Lutetium (Lu)'s first electron affinity is 0.24 eV. The first electron affinity of the gallium (Ga) atom is 0.30 eV. Praseodymium (Pr) has a first electron affinity of 0.11 eV. What is the first electron affinity of neon (Ne)? It is zero or negative, since the atom doesn't bind an extra electron. Vanadium (V)'s first electron affinity is 0.53 eV. Tables give the first electron affinity of astatine (At) as 2.42 eV. What is the first electron affinity of ytterbium (Yb)? It is zero or negative, since the atom doesn't bind an extra electron. For oxygen (O), the first electron affinity is 1.46 eV. Bromine (Br) has a first electron affinity of 3.36 eV. The element hafnium (Hf) has a first electron affinity of 0.18 eV.